DFT results

Pd8TeS (P-4) by HSE12 -> volume 15.8 Å³ per atom
C8H4N2 (#14), 1.5 GPa by r²SCAN+D3(BJ) -> volume 10.0 Å³ per atom [measured: C8H4N2 (P21/c) at ambient pressure: volume = 11.77 Å³/atom (293 K, diffraction)]
Y2Rh5InGe2 (#127) by r²SCAN -> volume 17.2 Å³ per atom
In3SeS3 (#217) by r²SCAN -> volume 23.3 Å³ per atom
MgPb3SnTe5 (R3m) by HSE -> volume 32.4 Å³ per atom
Ag2Bi2WO7 (Cc) by optB86b-vdW -> volume 14.6 Å³ per atom
FeCo3Pt (P21/m) by GGA-PBEsol -> volume 11.7 Å³ per atom
HfFe2B2 (I4/mmm) by r²SCAN -> volume 10.5 Å³ per atom
SrCuSbSe3 (#11) by r²SCAN+rVV10 -> volume 25.3 Å³ per atom
Ba2SrO3 (#71), ordered, space group Immm by HSE -> volume 19.8 Å³ per atom
Cu2InGaO4 (P-3m1) by HSE -> volume 12.3 Å³ per atom
In2AlBSb4 (#111) by PET-MAD-S 1.6 (machine-learned potential) -> volume 28.6 Å³ per atom